First-principles data

wolframite-type MoMnO4, biaxially strained by -2.25% in the (001) plane
functional: MACE-MPA-0 (machine-learned potential)
atomic volume: 12 Å^3/atom
measured: unstrained MoMnO4 (C2/m): volume = 14.23 Å³/atom (diffraction)

Cu2Sr4O7 (#127)
functional: r2SCAN+U
enthalpy of formation: -2.2 eV atom⁻¹

In7Sr11 (#225)
functional: r2SCAN
1D u_rms(Sr) at 298 K: 0.145 angstrom
1D u_rms(In) at 298 K: 0.134 angstrom

Ir2Y3Si4 (#12)
functional: r2SCAN
compression modulus: 117 GPa

Cu2CeTlF8 (#97)
functional: r2SCAN+U shifted to the HSE06 gap
calculated optical absorption onset relative to E_g: 0.02 eV
absorption threshold for vertical transitions at α = 10 μm⁻¹: 1.93 eV
optical absorption coefficient for vertical transitions at a wavelength of 589 nm: 50 per μm

Ba2Ir3O10 (C2/m)
functional: HSE06
largest absolute integrated magnetization in any Ir atomic sphere: 0.97 μB
largest absolute integrated magnetization in any O atomic sphere: 0.47 μB

trigonal Ti3O(10-10)/rhombohedral ZnPdF6(01-12)
functional: r2SCAN+rVV10
minimum atom–atom distance between film and substrate: 1.75 angstrom
interfacial dipole: -4.57 eV

Mn4MoNb5 (#123)
functional: r2SCAN
average Bader volume of Nb: 14.4 Å3
average Bader volume of Mo: 17.3 Å3
average Bader volume of Mn: 14.5 Å3